Q: What does r2SCAN+rVV10 give for Na2SrUTe4 (I-4m2)?
A: The Sr-site Vzz is 0.58 ×10²¹ V/m², the ηQ(Sr) is 0.12, the abs(CQ) for Sr is 4.30 MHz and the highest NQR transition frequency for Sr is 0.717 MHz.

Task: estimate the DFT-r2SCAN result for CuIrMg₂ (P4/mmm).
Answer: calculated band gap with SOC 0.00 eV

Task: estimate the DFT-HSE06 result for CoSbF₅ (C2/c).
Answer: calculated min. direct gap 4.67 eV and calculated band gap with SOC 4.61 eV

Task: estimate the r2SCAN with HSE06 band edges result for Mg on the Cd site in CdMgSi₂P₄ (I4̄) (in the growth environment that most promotes this defect).
Answer: charge-state 0 formation energy (EF at the VB maximum) -0.04 eV

Q: What does r2SCAN with HSE06 band edges give for F on O's site in karrooite (MgTi2O5) (Cmcm) (site 4c at 0 0.78 0.25, in the growth that favours it most) (remark: further charges may be stable)?
A: The midgap formation energy is -1.12 eV.

Task: estimate the DFT-r2SCAN result for Al₃Cu₅Pt₄ (P3m1).
Answer: ΔHf -0.50 eV per atom

Q: What does M06 give for Ga₂SSe₂ (Imm2) (+2% biaxial strain parallel to (001))?
A: The calculated energy band gap is 2.95 eV.

Q: What does DFT-r2SCAN give for RuBaO₄Br (C2/m)?
A: The density-of-states mass of conduction electrons is 17 mₑ, the conduction band effective density of states Nc at 300 K is 1.8e+21 per cm³, the separation between the lowest conduction band and the next one of the same spin is 0.00 eV, the hole mass is 3.6 mₑ, the mdh* is 7.2 mₑ and the NV (300 K) is 4.8e+20 per cm³.

Task: estimate the DFT-r2SCAN result for MgPbF₆ (R3̄) (at 300 kelvin).
Answer: lattice thermal conductivity along the a axis 4.2 W/m-K, phonon thermal conductivity along b 4.2 W/m-K and κL along c 6.1 W/m-K

Q: What does MACE-MPA-0 (machine-learned potential) give for Ga₂Cr₄VTa (I4/mmm)?
A: The G_Hill is 90.48 GPa, the Young's modulus (Voigt–Reuss–Hill average) is 231.5 GPa, the C11 is 294.0 GPa, the C12 is 102.5 GPa, the C13 is 127.9 GPa and the C33 is 269.7 GPa.

In the lab, TaS2 (P63/mmc) shows a formation enthalpy of -354 kJ/mol (powder, Kubaschewski's thermochemical tables).
Q: What does DFT (LDA) give for TaS2 (R-3m) (remark: doubtful: it includes the strain energy of another functional's geometry)?
A: The ΔHf is -1.16 eV per atom.

Task: estimate the r2SCAN+U+rVV10 result for MnCdNaCl₅ (C2/c).
Answer: CBM effective mass 0.52 mₑ

Q: What does DFT-r2SCAN give for IrTa₄C₂ (Cmcm)?
A: The density of electronic states at εF is 0.50 per eV per atom.

Task: estimate the EAM (force field) result for Ti₄Ag (I4/mmm).
Answer: cell volume per atom 17.9 Å³ per atom

Q: What does DFT-r2SCAN give for the SnCu₄Mn(1 1 1) surface (F4̄3m)?
A: The E_surf is 1.40 J/m^2.

Q: What does r2SCAN+rVV10 with HSE06 band edges give for Pnma LaAsTe(101) on P63/mmc SrCuAs(10-10)?
A: The VBM of LaAsTe relative to SrCuAs is -0.42 eV and the CBM of LaAsTe relative to SrCuAs is -0.48 eV.